Computed values

With DFT (r2SCAN), we obtain for Ge4 La2 Pt3 Zn1 [P-4m2] a resistivity times mean free path along worst axis of 34.8 ×10⁻¹⁶ Ω m².
With r²SCAN+rVV10, we obtain for Ag1 In1 La2 Se5 [Pnma] an energy above hull of 0.0 meV/atom, a cohesive energy of 4.63 eV/atom and a density of 6.55 g/cm³.
With vdW-DF2, we obtain for an ultrathin sheet of Ga1 In1 S1 Se2 [R3m] (3 monolayers) a cleavage energy of 0.28 J/m2.
Calculations on As4 Ge3 [I-43d] (fixed Zr3As4 cell) with PET-OMat-S (machine-learned potential) yield a lowest optical phonon at the zone centre (negative if imaginary) of 20.92 cm⁻¹.
With DFT (r2SCAN), we obtain for FeB-type YNi [Pnma] a colour CIELAB (L*) of 81, a colour CIELAB (a*) of 0.00, a colour CIELAB (b*) of 1 and a colour CIELAB (C*) of 1.
Calculations on Ca4 O10 Zr3 [I4/mmm] with DFT-PBEsol yield a volume of 13.9 Å³/atom.
With DFT (r2SCAN), we obtain for Sc3S2 [R-3m] a reflectance (450 nm) of 33 %, a reflectance (550 nm) of 49 %, a reflectance (633 nm) of 59 % and a reflectance (650 nm) of 59 %.
With DFT-PBEsol, we obtain for AgBr [P42/mnm] a volume of 30.4 Å³/atom. In the lab, AgBr (Fm-3m) shows a volume of 24.04 Å³/atom (diffraction).
Calculations on Ga2 O7 Ti2 [I4/m] with DFT (r2SCAN) yield a density of 4.65 g/cm³, an energy above competing phases of 12 meV/atom and a cohesive energy of 5.93 eV/atom.
Calculations on hafnium substituting for yttrium in Ni1 Ru1 Y2 [P4/mmm] (1 in every 16 substituted) with r²SCAN+SOC yield a density of states within about 0.4 eV of the Fermi level of 0.465 states/eV per atom.
With DFT (r2SCAN), we obtain for Ag2 Cd1 Ge1 S4 [I-42m] a lowest optical phonon at the zone centre (negative if imaginary) of 34.85 cm⁻¹.
With hybrid DFT (HSE06), we obtain for Np1 Pt1 Rb1 S3 [Cmcm] a calculated band gap of 0.00 eV.